| Compound | Symmetry | Case | Functional | Result | measured |
|---|---|---|---|---|---|
| tetragonal BPSe4 | I-4 | - | LDA | hole conductivity effective mass (directional harmonic mean) 0.348 m_e; G_VRH 21.27 GPa; E_VRH 52.99 GPa; elastic stiffness constant C11 65.76 GPa; elastic stiffness constant C12 0.89 GPa | - |
| alpha-gallia | R-3c | Zr-on-Ga substitution, dopant: Zr, 12.5% | r²SCAN | calculated largest energy gap near the Fermi level 3.304 eV; calculated HOMO-LUMO gap 0.000 eV | undoped Ga2O3 (α, corundum, R-3c): band gap 5.1 eV |
| CuInSe2 (dopant: Zn, doping density: 10^17.2/cm³, growth: 850 °C at anion share 1 and Cu share 1) | - | - | VASP (PBEsol with hybrid band edges) | log₁₀ of the free-hole density n_h in cm⁻³ 17.73; acceptor level above the valence band maximum 0.0386 eV; dopant chemical potential relative to saturation -1.05 eV | - |
| BeZnS2 | P-4m2 | - | PBE | softest optical mode frequency at q = 0 (negative if unstable) 144.0 1/cm | - |
| cubic Al2AuLi | Fm-3m | - | r²SCAN | calculated energy gap 0.00 eV | - |
| Cs2HfF6 | P-3m1 | - | r²SCAN | density 5.27 g/cc; ΔE vs. competing phases -43 meV atom⁻¹; cohesive energy 5.17 eV/atom | - |
| hcp zinc metal | - | 15 GPa | r²SCAN | mean atomic volume 12.6 Å^3/atom | Zn (P63/mmc) at ambient pressure: volume 15.21 Å³/atom (diffraction) |
| Li9P2N | R-3m | -3% biaxial strain in the (10-10) plane | PBEsol | softest optical mode frequency at q = 0 (negative if unstable) -116.0 1/cm; mean clamped-ion dielectric constant 5.779; n_avg (long-wavelength limit, mean over directions) 2.404 | - |